Computed values

CoCuIn3 (space group P3m1, no. 156) | r2SCAN | electronic DOS in a window of about ±0.2 eV centered on the Fermi energy: 0.354 states/eV per atom | direction-averaged Drude plasma frequency: 4.297 eV | ωp (basal plane): 4.703 eV | c-axis Drude plasma frequency: 3.338 eV | direction-averaged ρλ: 16.98 10⁻¹⁶ Ω m² | basal-plane resistivity scaling figure of merit (ρ0λ): 14.46 10⁻¹⁶ Ω m²
Au5InP (space group P4/mmm) | r2SCAN | electronic DOS in a window of about ±0.2 eV centered on the Fermi energy: 0.328 states/eV per atom
U2Zr (space group P6/mmm) | OFR2 | electronic DOS in a window of about ±0.2 eV centered on the Fermi energy: 1.988 states/eV per atom | mean Fermi velocity ⟨vF⟩: 2.004 10⁵ m/s
ZrSnS2Te2 (space group Pm, no. 6), sheet, thickness of 3 layers | SOGGA | electronic DOS in a window of about ±0.2 eV centered on the Fermi energy: 0.259 states/eV per atom
Ti3MoN4 (space group P-6m2, no. 187) | r2SCAN | electronic DOS in a window of about ±0.2 eV centered on the Fermi energy: 0.596 states/eV per atom
PtRh (space group Pmmn, no. 59) | r2SCAN+SOC | electronic DOS in a window of about ±0.2 eV centered on the Fermi energy: 1.577 states/eV per atom
BaPd2P4 (space group I4/mmm, no. 139) | r2SCAN | electronic DOS in a window of about ±0.2 eV centered on the Fermi energy: 0.270 states/eV per atom
LaScPt2Zn (space group I-4m2, no. 119), +3% (001) biaxial strain, out-of-plane dimension fixed | PBEsol | electronic DOS in a window of about ±0.2 eV centered on the Fermi energy: 0.749 states/eV per atom | energy relative to the unstrained structure: 24.34 meV atom⁻¹ | mean in-plane stress σ∥ (positive = tensile): 5.987 GPa
TaCu2Al3 (space group P4/mmm, no. 123) | MS2 | electronic DOS in a window of about ±0.2 eV centered on the Fermi energy: 0.367 states/eV per atom
WMo2Ge6 (space group Immm, no. 71), (010) surface plane, 16.4 Å thick film | HSE06 | electronic DOS in a window of about ±0.2 eV centered on the Fermi energy: 0.234 states/eV per atom
CrFe2Ru (space group I4/mmm, no. 139) | BEEF-vdW (remark: doubtful) | electronic DOS in a window of about ±0.2 eV centered on the Fermi energy: 1.067 states/eV per atom | mean Fermi velocity ⟨vF⟩: 3.406 10⁵ m/s | degree of spin polarisation around EF: -38.97 % | largest local spin magnetic moment μ_spin: 1.303 μB
BaCuSn3 (space group I4mm, no. 107), biaxially strained by -0.5% in the (100) plane | LDA | electronic DOS in a window of about ±0.2 eV centered on the Fermi energy: 0.291 states/eV per atom
WC-type NbN, biaxially strained by -2% in the (10-10) plane | r2SCAN | electronic DOS in a window of about ±0.2 eV centered on the Fermi energy: 0.092 states/eV per atom | direction-averaged Drude plasma frequency: 1.733 eV | direction-averaged ρλ: 63.24 10⁻¹⁶ Ω m² | energy relative to the unstrained structure: 20.98 meV atom⁻¹ | mean in-plane stress σ∥ (positive = tensile): -16.03 GPa [measured: NbN (Fm-3m): plasma energy = 9.15 eV (film, Drude-Lorentz fit to a published dielectric function)]
MgPd3Au2 (space group P-3m1) | r2SCAN+rVV10 | electronic DOS in a window of about ±0.2 eV centered on the Fermi energy: 0.212 states/eV per atom
MnFeB2 (space group Amm2, no. 38), +4.5% (001) biaxial strain, out-of-plane dimension fixed | AM05 | electronic DOS in a window of about ±0.2 eV centered on the Fermi energy: 0.583 states/eV per atom | mean Fermi velocity ⟨vF⟩: 2.757 10⁵ m/s | degree of spin polarisation around EF: -39.54 % | largest local spin magnetic moment μ_spin: 1.793 μB | energy relative to the unstrained structure: 61.68 meV atom⁻¹ | mean in-plane stress σ∥ (positive = tensile): 25.32 GPa
Nb2NiAs (space group P2_1/m, no. 11) | PBEsol | electronic DOS in a window of about ±0.2 eV centered on the Fermi energy: 0.632 states/eV per atom | Hill-averaged shear modulus GH: 95.07 GPa | Young's modulus (Voigt–Reuss–Hill average): 248.0 GPa | Poisson's ratio from the Hill-averaged bulk and shear moduli: 0.304 | longitudinal acoustic velocity (polycrystalline average): 6.200 km s⁻¹ | transverse elastic wave velocity in the polycrystal: 3.288 km s⁻¹